ZrWMoN2 in Cc / PBEsol+DMFT / electronic specific heat coefficient 4.625 mJ/(mol K²)
FeCoPdPt in I-4m2 / r²SCAN / energy above the convex hull 27 meV per atom / cohesive energy per atom 4.99 eV/atom / DOS at EF 0.44 per eV per atom / band value of the electronic specific heat coefficient 4.16 mJ/(mol K²) / D_calc 12.76 g/cc / E_form (SOC) -0.188 eV/atom
Ti2VMoS8 in Pmm2 / PBEsol+DMFT / electronic specific heat coefficient 7.37 mJ/(mol K²)
ScMn2 in Fd-3m, in the unit cell of HoMn2 / PBEsol+DMFT / electronic specific heat coefficient 20.979 mJ/(mol K²)
RuO2 (ruthenium dioxide) in Pbcn / r²SCAN / energy above the convex hull 49 meV per atom / cohesive energy per atom 5.14 eV/atom / DOS at EF 0.21 per eV per atom / band value of the electronic specific heat coefficient 1.47 mJ/(mol K²) / D_calc 7.12 g/cc; vs observed: RuO2 (P42/mnm): cohesive energy = 5.02 eV per atom (heats of formation), Sommerfeld coefficient = 5.13 mJ/(mol K²) (from 1.1 to 10 K, from the heat capacity, on a single crystal); RuO2 (tetragonal, P42/mnm): density = 6.97 g/cm³ (relative density)
MnIr2Zn in P4/mmm / PBEsol+DMFT (remark: not the ground state) / electronic specific heat coefficient 18.584 mJ/(mol K²)
YGa3Si in C2/m / r²SCAN / energy above the convex hull 121 meV per atom / cohesive energy per atom 3.81 eV/atom / DOS at EF 0.30 per eV per atom / band value of the electronic specific heat coefficient 3.60 mJ/(mol K²) / D_calc 5.58 g/cc
amorphous Nb43Ta30Ti27 oxide / r²SCAN+rVV10 (remark: a learned potential made the glass) / S_vib(300 K) 2.32 k_B per atom / zero-point energy per atom 72.4 meV per atom
Ca2RhPt3 in R-3m, [1-100]–[0001] shear strain: +2.25% / PBEsol+DMFT / electronic specific heat coefficient 5.070 mJ/(mol K²)
ordered Ti0.5Zr0.5B2 in P6/mmm / PET-OMAD-S (machine-learned potential) / entropy S at T = 298.15 K 33.06 J/(mol K)
La3Mg2Ag3 in P63/mcm / r²SCAN / energy above the convex hull 29 meV per atom / cohesive energy per atom 3.22 eV/atom / DOS at EF 0.81 per eV per atom / band value of the electronic specific heat coefficient 15.20 mJ/(mol K²) / D_calc 6.16 g/cc
NbV2Pd8 in C2/m / r²SCAN / energy above the convex hull 34 meV per atom / cohesive energy per atom 4.73 eV/atom / DOS at EF 0.75 per eV per atom / band value of the electronic specific heat coefficient 19.5 mJ/(mol K²) / D_calc 10.61 g/cc
Mg2S2Cl3 in P-1 / r²SCAN+rVV10, harmonic, at constant volume / harmonic vibrational heat capacity at 298 K calculated with r2SCAN 157.5 J/(mol K)
TiNbC2 in P4/mmm / r²SCAN / energy above the convex hull 7 meV per atom / cohesive energy per atom 7.43 eV/atom / DOS at EF 0.30 per eV per atom / band value of the electronic specific heat coefficient 2.84 mJ/(mol K²) / D_calc 6.37 g/cc
MgHf2Ti in P4/mmm / r²SCAN / energy above the convex hull 65 meV per atom / cohesive energy per atom 4.73 eV/atom / DOS at EF 0.94 per eV per atom / band value of the electronic specific heat coefficient 8.84 mJ/(mol K²) / D_calc 8.47 g/cc / E_form (SOC) 0.055 eV/atom
Y2RhGe3 in Pmm2 / r²SCAN / energy above the convex hull 80 meV per atom / cohesive energy per atom 5.06 eV/atom / DOS at EF 0.45 per eV per atom / band value of the electronic specific heat coefficient 6.30 mJ/(mol K²) / D_calc 6.73 g/cc
amorphous Hf58Zr23La19 oxide / r²SCAN+rVV10 (remark: a learned potential made the glass) / S_vib(300 K) 2.55 k_B per atom / zero-point energy per atom 64.4 meV per atom
Ir5Ni in Pm / PBEsol+DMFT / electronic specific heat coefficient 20.058 mJ/(mol K²)
Pt8Al2Ge in C2/m / r²SCAN / energy above the convex hull 77 meV per atom / cohesive energy per atom 5.71 eV/atom / DOS at EF 0.38 per eV per atom / band value of the electronic specific heat coefficient 9.8 mJ/(mol K²) / D_calc 16.53 g/cc / E_form (SOC) -0.535 eV/atom
HfMoGe in Pnma / r²SCAN, quasi-harmonic to first order, at constant pressure, with the electrons' part, if any / r2SCAN isobaric heat capacity at room temperature 71.7 J/(mol K)
NpMo2O6 in P42/mnm / r²SCAN+U / energy above the convex hull 106 meV per atom / DOS at EF 0.19 per eV per atom / band value of the electronic specific heat coefficient 4.05 mJ/(mol K²) / D_calc 7.59 g/cc / DOS at EF with SOC 0.20 per eV per atom
CuZnCr4Se8 in F-43m / r²SCAN / energy above the convex hull 5 meV per atom / cohesive energy per atom 3.61 eV/atom / DOS at EF 0.36 per eV per atom / band value of the electronic specific heat coefficient 11.8 mJ/(mol K²) / D_calc 5.62 g/cc
ordered Ta0.5Nb0.5N in P-3m1 / PBEsol+DMFT / electronic specific heat coefficient 1.308 mJ/(mol K²)
Ba3Ag4In7 in C2/m / r²SCAN / energy above the convex hull 60 meV per atom / cohesive energy per atom 2.84 eV/atom / DOS at EF 0.54 per eV per atom / band value of the electronic specific heat coefficient 17.6 mJ/(mol K²) / D_calc 7.17 g/cc